How well do first-principles methods describe V6O13 (C2/m)?

### Formation energy
| source | value | notes |
|---|---|---|
| PBE+D3 | -2.322 eV/atom | calculated |
| BEEF-vdW | -2.336 eV/atom | calculated |
| SCAN | -2.629 eV/atom | calculated |
| vdW-DF3-opt2 | -2.533 eV/atom | calculated |
| DFT (LDA) | -2.674 eV/atom | calculated |
| MS2 | -2.467 eV/atom | calculated |
| PBE+U | -2.411 eV/atom | calculated |
| vdW-DF2 | -2.661 eV/atom | calculated |
| hybrid DFT (HSE06) | -2.481 eV/atom | calculated |
| DFT-PBE | -2.351 eV/atom | calculated |
| DFT (r2SCAN) | -2.591 eV/atom | calculated |
| DFT-PBEsol | -2.417 eV/atom | calculated |
| vdW-DF-cx | -2.448 eV/atom | calculated |
| HSEsol | -2.544 eV/atom | calculated |
| lab | -4420 kJ/mol, or -2.41 eV/atom | formation enthalpy, 298 K |
| lab | -1062 kcal/mol, or -2.424 eV/atom | formation enthalpy, 298 K |
| lab | -4455 kJ/mol, or -2.4302 eV/atom | formation enthalpy |
| lab | -4456 kJ/mol, or -2.4307 eV/atom | formation enthalpy, 298 K |

### Volume
| source | value | notes |
|---|---|---|
| MS2 | 11.41 Å³/atom | calculated |
| revPBE+D3 | 11.47 Å³/atom | calculated |
| hybrid DFT (HSE06) | 11.37 Å³/atom | calculated |
| PBEsol, at 300 K with vibrations, on the crystal relaxed again in that | 11.32 Å³/atom | calculated |
| r2SCAN+D4 | 11.29 Å³/atom | calculated |
| r2SCAN+D3 | 11.28 Å³/atom | calculated |
| PBE0 | 11.37 Å³/atom | calculated |
| r2SCAN+U+rVV10 | 11.36 Å³/atom | calculated |
| rVV10 | 11.75 Å³/atom | calculated |
| r2SCAN+U | 11.44 Å³/atom | calculated |
| DFT (r2SCAN) | 11.36 Å³/atom | calculated |
| PBE+D3 | 11.44 Å³/atom | calculated |
| DFT-PBEsol | 11.19 Å³/atom | calculated |
| DFT (LDA) | 10.81 Å³/atom | calculated |
| lab | 11.49 Å³/atom | diffraction |

### Density
| source | value | notes |
|---|---|---|
| r2SCAN+U+rVV10 | 3.95 g/cm³ | calculated |
| r2SCAN+U | 3.92 g/cm³ | calculated |
| DFT-PBE | 3.856 g/cm³ | calculated |
| DFT (r2SCAN) | 3.95 g/cm³ | calculated |
| hybrid DFT (HSE06) | 3.95 g/cm³ | calculated |
| lab | 3.9 g/cm³ | monoclinic |
| lab | 3.92 g/cm³ | - |
| lab | 3.91 g/cm³ | - |